PBEsol gives Pd4Cu3Sn in I4/mmm a V/N of 14.1 A^3/atom.
derived from diffusion Monte Carlo on cohesion (with LDA's fixed nodes) and from the RPA on formation and cohesion (on r²SCAN's orbitals) gives Ba2Mg(CO3)3 in P31c a RPA underestimate of E_coh of 0.31 eV per atom.
HSE06 predicts that Be2ClF7 in Cc has a calculated direct band gap of 5.98 eV.
r²SCAN+U and HSE06 gives graftonite Fe3(PO4)2 in P21/c a low-frequency dielectric constant of 10.5.
r²SCAN+rVV10 predicts that the cubic Au (111)/tetragonal BaSe3 (100) interface has a shortest interatomic distance across the interface of 2.62 Å and an interface dipole (ID) of 0.467 eV.
r²SCAN predicts that CaIn2F8 in C2/m has a frequency of the highest polar LO mode of 628 cm^-1.
SevenNet-l3i5 (machine-learned potential) gives Au2PbSb in P4/mmm a C44 of 4.17 GPa, a Hill-averaged Poisson ratio of 0.427, a polycrystalline longitudinal sound velocity of 2.574 km/s, a vt (polycrystal) of 0.916 km/s and a Debye characteristic temperature from elastic data of 105.2 K.
r²SCAN gives UReB3 in P6_3/mmc a Fermi-level DOS including spin-orbit effects of 0.75 per eV per atom.
Experimentally, YPd2Si2 (I4/mmm) has a superconducting temperature of 0.46 K. r²SCAN predicts that YPd2Si2 in I4/mmm has a λe-ph of 0.38, a proportion of the total e-ph coupling strength λ carried by the three lowest-lying branches of 37 %, a superconducting transition temperature of 0.19 K, an anisotropic superconducting transition temperature of 0.23 K, a superconducting transition temperature from the McMillan formula of 0.22 K and an Allen-Dynes superconducting critical temperature of 0.22 K.
r²SCAN gives manganotapiolite (manganese(II) tantalate) a compression modulus of 194 GPa.
r²SCAN+rVV10 predicts that the orthorhombic Ru5Si3 (100)/cubic Ge (100) interface, lattice match 3 has a shortest interatomic distance across the interface of 2.36 Å and an interface dipole (ID) of -0.0782 eV.
r²SCAN gives HfTi2Ni3PdAs4 in Pm a product of resistivity and electron mean free path along the least favourable axis of 226 ×10⁻¹⁶ Ω m².
r²SCAN with HSE06 band edges predicts that H_i in Ca4TiN4 in P-1 (defect formation energy minimized over growth conditions) (remark: further charges may be stable) has a midgap formation energy of 0.42 eV.
LDA predicts that NaBC in P6_3/mmc (remark: doubtful) has a mean electronic dielectric constant ε∞ of 8.754 and a long-wavelength refractive index n∞ averaged over polarisation directions of 2.959.
HSE06 gives RbKCdO2 in I4mm a calculated band gap Eg of 3.04 eV.
r²SCAN+rVV10 predicts that ZnGa2TeSe3 in P1 has a band center ε_5s − E_VBM of occupied Te states of -10.71 eV, a 5p orbital population per Te atom (occupied states) of 4.4, a band center ε_5p − E_VBM of occupied Te states of -2.18 eV, a 4p orbital population per Se atom (occupied states) of 4.6 and a band center ε_4p − E_VBM of occupied Se states of -2.73 eV.
r²SCAN+rVV10 gives Hg2SiTe4 in I-4 a vibrational free energy at 50 K of 20 meV per atom, a vibrational free energy at 100 K of 12 meV per atom, a vibrational free energy at 200 K of -20 meV per atom, a vibrational free energy at 298 K of -63 meV per atom, a vibrational free energy at 600 K of -237 meV per atom and a vibrational free energy at 1000 K of -528 meV per atom.
HSE06 gives Mg2InSbN4 in Pmn21 a calculated band gap Eg of 2.24 eV.
r²SCAN gives La3NiGa3 in C2/m a D(EF) of 0.77 per eV per atom.
rMGGAC gives CsNa2P in R-3m a me* of 0.25 m0.
r²SCAN gives hexagonal YPO4 in P6222 a 4d orbital population per Y atom (occupied states) of 1.1, a band center ε_4d − E_VBM of occupied Y states of -3.18 eV, a 3p orbital population per P atom (occupied states) of 1.0, a band center ε_3p − E_VBM of occupied P states of -4.86 eV, a 2p orbital population per O atom (occupied states) of 5.0 and a band center ε_2p − E_VBM of occupied O states of -2.56 eV.
r²SCAN gives FePtNi in I4mm a V/N of 12.8 A^3/atom.
r²SCAN+rVV10 gives BaInAlTe4 in P4/nbm a formation enthalpy of -1.01 eV per atom.
r²SCAN with HSE06 band edges predicts that H_i in Ba2ZnSi2O7 in C2/c has a charge-state transition level (−/+) referenced to the VBM of 3.95 eV and a charge-state transition level (−/+) under the CBM of 1.96 eV.